Computed values

Formula & Symmetry & Case & Theory & Gibbs free energy relative to the stable Pourbaix phases at 1.23 V and pH 7 [eV atom⁻¹] & Dissolved plus gaseous atom fraction on an O- and H-free basis (pH = 7, E = 1.23 V) [%] & PBR based on oxygen-containing solid products (pH 7, 1.23 V) \\
\hline
Ca2BiI & R-3m & pH: 7 & a Pourbaix diagram (r2SCAN+rVV10, with tabulated energies of ions and oxides) & 3.41 & 50 & 0.6 \\